Tl3Mg2SbS6 (C2/m) was studied in r2SCAN shifted to the HSE06 gap+SOC, where its RI at 589 nm (vibration direction 7° from a) equals 3.09, its 589 nm index of refraction with vibration direction nearly normal to (001) equals 3.27 and its RI at 589 nm (along b) equals 3.19.

Within r2SCAN+rVV10 shifted to the HSE06 gap, C10H10N4PtS4 (No. 2) is found to have a n (λ = 589 nm, E at 6° to b) of 1.23, a RI at 589 nm (vibration direction 11° from a) of 1.56 and a 589 nm index of refraction with vibration direction nearly normal to (001) of 2.91.

Within r2SCAN+rVV10 shifted to the HSE06 gap, GaTeF (Pnnm) is found to have a refractive index for 589 nm light polarised parallel to the a-axis of 2.47, a RI at 589 nm (along b) of 2.42 and a refractive index at 589 nm for light polarized along c of 2.85.

Li2Sc2NiPdPb2 (No. 115) was studied in r2SCAN shifted to the HSE06 gap+SOC, where its ordinary index n_o at 589 nm (E ⊥ c) equals 4.67 and its refractive index at 589 nm for light polarized along c equals 4.41.

C13H16N2O3 (P-1) was studied in r2SCAN+rVV10 shifted to the HSE06 gap, where its n at 589 nm along the indicatrix axis 35° from the crystallographic c axis equals 1.66, its RI at 589 nm (vibration direction 33° from a) equals 1.76 and its n (λ = 589 nm, E at 37° to b) equals 2.08.

C14H11N3O2 (P-1) was studied in r2SCAN+rVV10 shifted to the HSE06 gap, where its n at 589 nm along the indicatrix axis 14° from the crystallographic c axis equals 1.66, its n (λ = 589 nm, E at 28° to b) equals 1.92 and its RI at 589 nm (vibration direction 50° from a) equals 2.03.

Within r2SCAN+rVV10 shifted to the HSE06 gap, 3R-tungsten(IV) selenide (No. 160) is found to have an ordinary index n_o at 589 nm (E ⊥ c) of 4.63 and a refractive index at 589 nm for light polarized along c of 3.22. Measurements on WSe2 (P63/mmc) find a refractive index of 3.99 (at 1550 nm, in the basal plane, spectroscopic ellipsometry) and a refractive index of 4.5.

Na3Ir2O6 (sodium iridium oxide) (No. 148) was studied in r2SCAN shifted to the HSE06 gap, where its ordinary index n_o at 589 nm (E ⊥ c) equals 2.04 and its refractive index at 589 nm for light polarized along c equals 1.38.

CaCuCl3 (calcium copper chloride) (No. 15) was studied in r2SCAN+rVV10 shifted to the HSE06 gap, where its n(589 nm) for E ⊥ bc equals 1.79, its RI at 589 nm (along b) equals 1.82 and its refractive index at 589 nm for light polarized along c equals 1.84.

Within r2SCAN+rVV10 shifted to the HSE06 gap, K4CeAc3S8 (R-3m) is found to have an ordinary index n_o at 589 nm (E ⊥ c) of 2.02 and a refractive index at 589 nm for light polarized along c of 1.93.

Ra3Sc2S6 (radium scandium sulfide) (No. 139) was studied in r2SCAN+rVV10 shifted to the HSE06 gap, where its ordinary index n_o at 589 nm (E ⊥ c) equals 2.45 and its refractive index at 589 nm for light polarized along c equals 2.35.

Sr4RuNbO8 (strontium ruthenium niobium oxide) (No. 65) was studied in r2SCAN shifted to the HSE06 gap, where its refractive index for 589 nm light polarised parallel to the a-axis equals 1.92, its RI at 589 nm (along b) equals 2.18 and its refractive index at 589 nm for light polarized along c equals 1.97.

Within r2SCAN+rVV10 shifted to the HSE06 gap, NbOI3 (niobium(V) oxytriiodide) (No. 5) is found to have a RI at 589 nm (along b) of 2.89, a n at 589 nm along the indicatrix axis 46° from the crystallographic c axis of 3.62 and a RI at 589 nm (vibration direction 16° from a) of 4.34.

Within r2SCAN+rVV10 shifted to the HSE06 gap, Cs2Li2PbBr6 (C2/m) is found to have a RI at 589 nm (vibration direction 11° from a) of 1.82, a RI at 589 nm (along b) of 1.83 and a n at 589 nm along the indicatrix axis 37° from the crystallographic c axis of 1.87.

C10H20O2 (No. 4) was studied in r2SCAN+rVV10 shifted to the HSE06 gap, where its refractive index for 589 nm light polarised parallel to the a-axis equals 1.58, its RI at 589 nm (along b) equals 1.59 and its refractive index at 589 nm normal to the ab plane equals 1.60.

Within r2SCAN shifted to the HSE06 gap, Bi2Cu2O2SeS (No. 99) is found to have an ordinary index n_o at 589 nm (E ⊥ c) of 3.78 and a refractive index at 589 nm for light polarized along c of 3.76.